Sr2Pd4Zn3Al [P-4m2], neutral Pd vacancy (site 1 of 3), 30-atom cell by r2SCAN → average displacement of first-nearest-neighbor atoms away from the defect site -0.100 angstrom, largest displacement magnitude among host-lattice atoms 0.144 angstrom
C25H27N3O4 [P1] by r2SCAN with spin–orbit coupling → VB spin splitting 0.00 meV, SOC-induced conduction-band spin splitting 0.00 meV
NdO2H2Cl [P21/m, No. 11] by r2SCAN shifted to the HSE06 gap (remark: 4f levels left out) → threshold energy for direct absorption of 1 per micrometer 7.11 eV, theoretical onset–gap separation (E_onset − E_gap) 0.66 eV, threshold energy for direct absorption of 10 per micrometer 7.52 eV, α at 589 nm (direct transitions only) 0.00 per μm, theoretical maximum power conversion efficiency of a 0.5 μm thick solar cell from direct absorption 0.0 %
YTaNb2O6 (yttrium tantalum niobium oxide) [C2221, No. 20] by HSE06 → theoretical band gap Eg 2.27 eV
WO2F2 [Pmc21, No. 26] by r2SCAN+rVV10 → average Bader charge of W 3.26 e, average Bader charge of O -1.03 e, average Bader charge of F -0.60 e
MgZr2TiN [P4/mmm] by r2SCAN → K0 135 GPa
h-BN [P63/mmc, No. 194], missing nitrogen atom complexed with aluminum on the boron site by HSE06 → (+/0) thermodynamic transition level above the valence band edge 2.75 eV, (+/0) thermodynamic transition level below the conduction band edge 2.80 eV
elpasolite GdNaCs2Cl6 by r2SCAN+rVV10 → energy above hull (E_hull) 0.0 meV per atom, cohesive energy of the solid 4.00 eV/atom, density ρ 3.58 g/cm^3 [measured: density 3.52 g/cm³]
intermetallic Au5Ag4 [I4/mmm, No. 139] by r2SCAN → volume 17.4 Å^3/atom
Sr2MnGaO5 (strontium manganese gallium oxide) [Fmmm, No. 69] by r2SCAN+U → C44 69.7 GPa, C55 66.5 GPa, C66 51.9 GPa
AuGeBi [P3m1] by optB86b-vdW → N(E) within ~0.2 eV of EF 0.491 states/eV per atom, mean Fermi velocity ⟨vF⟩ 10.94 10⁵ m/s
Cs7Ni4F15 (cesium nickel fluoride) [P21/c, No. 14] by HSE06 → theoretical Eg (direct) 6.21 eV
Mg2Zr2Ir3 [R-3m] by r2SCAN → perceptual lightness L* 75, CIELAB a* 3, CIE b* 9, CIE 1976 a,b chroma 9
ordered AuIn0.5Al0.5Se2 [I-4, No. 82] by PBEsol (remark: without LO-TO splitting) → highest-frequency Γ mode without LO–TO splitting 328 cm-1
Sc10Ga3Sb3 (scandium gallium antimonide) [P-62m, No. 189] by r2SCAN, with independent particles → 365 nm k value of the film 1.83, n (film, λ = 365 nm) 2.46
InGaIrO6 (indium gallium iridium oxide) [P-31c, No. 163], at T = 300 K by r2SCAN → median MFP of heat-carrying phonons 62 nm, median group velocity of heat-carrying phonons 2.8 km s⁻¹, median relaxation time of heat-carrying phonons 22 ps
ordered CdSe0.2S0.8 [I-4, No. 82], temperature: 600, bands: hse06, carriers: holes, doping: 19 by strained cells' stresses (r2SCAN+rVV10) → longitudinal modulus used as AMSET input 82 GPa
In3ZrS6 [P21/m] by r2SCAN → average Bader charge of In 1.23 e, average Bader charge of Zr 2.17 e, average Bader charge of S -0.97 e
Cu4ZnHgGe2S2Se6 [Cm], +1.5% biaxial strain in the (001) plane by HSE06 → theoretical minimum vertical band gap 0.757 eV
tetragonal RuSrO3 [I4/mcm, No. 140], ε_biax = +2.4% in the (100) plane by vdW-DF-C09 → N(E) within ~0.2 eV of EF 0.577 states/eV per atom, spin polarisation near the Fermi level -15.01 %, maximum local spin moment 1.091 μ_B [measured: RuSrO3 (Pnma): ordered moment 1.4 μB (for Ru, at a low temperature, by neutron diffraction, on a powder)]
spinel Ni2GeO4, (100) surface plane, terminated by a half layer of Ni2O4 over Ge, from the bulk band edges by HSE06 → surface ionization potential 8.25 eV
FeCo3Pd3 [R3m] by PBEsol → N(E) within ~0.2 eV of EF 1.156 states/eV per atom, spin polarisation near the Fermi level -73.89 %, maximum local spin moment 2.691 μ_B
KScTe2 (potassium scandium telluride) [R-3m, No. 166] by HSE06 → theoretical band gap Eg 1.61 eV
RbSr2Cr2F11 (rubidium strontium chromium fluoride) [I4/mmm, No. 139] by r2SCAN with spin–orbit coupling → Cr orbital moment for magnetization along the c axis -0.024 μ_B, Cr orbital moment for magnetization along the a axis -0.025 μ_B
intermetallic Hf2Ta2Rh [I4/mmm, No. 139] by r2SCAN → density of states at the Fermi energy including spin-orbit interaction 0.93 per eV per atom, cohesive energy per atom with spin-orbit coupling (SOC) 6.84 eV/atom
tetragonal HfH2, Ir as a dilute alloying solute by r2SCAN (remark: it replaces Hf) → enthalpy of solution at saturation 4.16 eV, solute-induced volume change -0.3 Å³ per solute atom
K2TcBrCl5 [I4mm] by HSE06 → theoretical Eg (direct) 3.10 eV
SrSi7N10 [Pc, No. 7], antisite silicon on the nitrogen sublattice, Wyck. 2a, frac. coords. 0.2 0.16 0.33 by HSE06 (remark: further charges may be stable) → (0/−) thermodynamic transition level above the valence band edge 2.99 eV, (0/−) thermodynamic transition level below the conduction band edge 2.33 eV
Na2Sr3Cl8 (sodium strontium chloride) [C2/m, No. 12] by r2SCAN+rVV10 → electric field gradient Vzz at Na -0.33 ×10²¹ V/m², asymmetry parameter of the electric field gradient at Na 0.97, Na quadrupolar coupling magnitude 0.825 MHz, highest-frequency Na NQR line 0.472 MHz
W2Rh5Pt5 [C2/m] by r2SCAN → absorption cross section per unit volume of a small sphere in water from 400 to 700 nm 7.1 μm²/μm³, absorption cross section per unit volume of a small sphere in water from 700 to 1350 nm 2.4 μm²/μm³
CsRbSn2O3 (cesium rubidium tin oxide) [C2, No. 5], lattice fixed to that of CsKSn2O3 by r2SCAN → theoretical minimum vertical band gap 1.723 eV
CaNi2O4 [Pbcm] by HSE06 → theoretical band gap Eg 1.61 eV